First-principles data

DFT-r2SCAN gives Pd₂EuSi₂ in I4/mmm a colour CIELAB (L*) of 79, a colour CIELAB (a*) of 2, a colour CIELAB (b*) of 21 and a colour CIELAB (C*) of 21.

r2SCAN+U predicts that Pd₂Cu₂O₃ in I4₁/amd has a calculated least direct gap of 0.47 eV.

DFT-PBEsol gives TiCrIr6 in P4/mmm a bulk modulus of 339 GPa.

DFT-r2SCAN gives PtRu₃ in P6̄m2 a calculated band gap of 0.0 eV.

r2SCAN+U predicts that quadruple perovskite Mn₄Cu₃PrO₁₂ in Im3̄ has a wavelength (dip in reflectance) of 610 nm and a reflectance (dip in reflectance) of 21 %.

DFT-r2SCAN gives Ca₄C₃S in P1 a states at the Fermi level per eV per atom of its element (Ca 3d) of 0.047, a states at the Fermi level per eV per atom of its element (C 2p) of 0.010 and a states at the Fermi level per eV per atom of its element (S 3p) of 0.004.

r2SCAN+rVV10 predicts that VZr₃S₈ in R3̄m has a hydrostatic bulk modulus of 28.5 GPa.

DFT-HSE06 predicts that IrNiKCl₆ in P312 has a sizes of the largest moments within atomic spheres (Ni) of 1.69 μB.

DFT-r2SCAN gives Cs2NaCuF6 in Fm-3m a bulk over shear modulus of 2.08, a longitudinal sound speed of 3.85 km/s, a transverse sound speed of 2.09 km/s, a mean sound speed of 2.33 km/s, a Debye temperature of 274 K and a minimum lattice thermal conductivity of 0.70 W/(m K).

r2SCAN with HSE06 band edges gives a Sc vacancy defect in Sc₂C₃N₆ in R3̄c (in equilibrium with the phases into which the crystal would decompose) a formation energy with Fermi level in mid gap of 4.81 eV.

DFT-r2SCAN gives BaLa₂IrO₈ in P2/m (at 300 K) a frequency below which heat is carried (50%) of 59 cm-1 and a frequency below which heat is carried (90%) of 263 cm-1.

DFT-r2SCAN gives Sr2LaCu4O8 in Cmmm a formation energy of -1.9 eV per atom.

DFT-HSE06 predicts that Li on the Sr site in MgSrSi in Pnma has a transition level above valence band (0/-1) of 0.00 eV and a transition level below conduction band (0/-1) of 0.35 eV.

AM05+SOC gives FeMo₄ in I4/m a density of states within about 0.2 eV of the Fermi level of 0.815 states/eV per atom, a largest spin moment on one atom of 2.245 μB and a largest orbital moment on one atom, in size of 0.082 μB.

r2SCAN+rVV10 gives the (111) surface of BaBi3 in Pm-3m (ending in BaBi3 over BaBi3) an outer atoms move out from slab middle (Ba) of -0.03 Å and an outer atoms move out from slab middle (Bi) of -0.14 Å.

Meep, on r2SCAN gives TlLi in Fd3̄m a contrast of the mask's dense lines of 95.2 % and a mask's difference in best focus between two pitches of 20.5 nm.

DFT-r2SCAN predicts that substitutional Se on Ge or Si sites at the Si₀.₅Ge₀.₅/Si(111) interface (0.65×10¹⁴ per cm²) (remark: the alloy is an ordered stand-in) has a segregation energy (from the interior of Si) of 0.01 eV and a segregation energy (from the interior of Si0.5Ge0.5) of -0.02 eV.

r2SCAN0 gives Al₂YLaO₆ in R32 a calculated smallest direct gap of 7.491 eV.

DFT-r2SCAN gives Mg₄Ca₃SrSi₈O₂₄ in P2 a volume of 11 Å³ per atom.

DFT-r2SCAN gives Sr2Cu2GaAlO7 in Ima2 a nearest neighbours (Al–O) of 1.82 Å, a nearest neighbours (Ga–O) of 1.84 Å, a nearest neighbours (Cu–O) of 1.95 Å and a nearest neighbours (Sr–O) of 2.45 Å.

DFT-PBEsol predicts that HfO2 in Pca21 (+2.4% shear strain between [100] and [010]) has a lowest optical phonon at the zone centre (negative if imaginary) of 118.5 cm⁻¹, a mean electronic relative permittivity of 5.133 and a long-wavelength refractive index (mean over directions) of 2.266. Experiment gives unstrained HfO2 (phase not stated) an electronic permittivity of 4 (refractive index squared) and a refractive index of 1.95 (infrared).

DFT-PBEsol predicts that GaPtSr in P6̄m2 has a bulk modulus of 66 GPa.

DFT-PBEsol gives ULi₃O₄ in I4/mmm (+1% uniaxial strain along [100]) a lowest optical phonon at the zone centre (negative if imaginary) of 158.8 cm⁻¹.

r2SCAN+rVV10 predicts that the Cu₂SnTe₃(010)/Ca₄Bi₂O(001) interface (remark: this method failed a lab check: work of separation) has a work of separation of 0.440 J/m².

r2SCAN+rVV10 gives RhPt₃Te₈ in R3̄m a permittivity at 633 nm (ε1) of 12 and a permittivity at 633 nm (ε2) of 20.

DFT-r2SCAN gives Al₃PtZr₂ in R3̄m a log moment slope with log volume of 2.32 and a hydrostatic bulk modulus of 146 GPa.

DFT-r2SCAN predicts that RhMnAs in P6̄2m has a largest spin moment within a sphere of 3.94 μB. When it is measured, the ordered moment is 3.55 μB (for Mn, roughly, at 6 K, by neutron diffraction).

r2SCAN+rVV10 gives the (010) surface of C5H10N7NaO2 in P-1 (ending in H over O, from the bulk band edges) a surface electron affinity of 1.7 eV.

r2SCAN+U predicts that trigonal Mn₂Sb₂O₇ has a Curie Weiss temperature of -34 K. When Mn2Sb2O7 (Fd-3m) is measured, the Curie-Weiss temperature is -49 K (by magnetometry, on a powder).

DFT-HSE06 gives F on the O site in Ga₂AuCuO₄ in P6̄m2 (site 2h at 1/3 2/3 0.32) (remark: further charges may be stable) a transition level above valence band (+1/0) of 1.44 eV and a transition level below conduction band (+1/0) of 0.05 eV.

PBEsol+DMFT gives PdScNS in P4/mmm a largest lasting moment of a d shell in the paramagnet of 0.059 μB, a largest instantaneous moment of a d shell of 0.910 μB and a mass enhancement of the quasiparticles of 1.080.

DFT-r2SCAN predicts that VPd2Au in Cmcm has a mean Bader basin volume (V) of 10.2 Å³, a mean Bader basin volume (Pd) of 16.2 Å³ and a mean Bader basin volume (Au) of 18.6 Å³.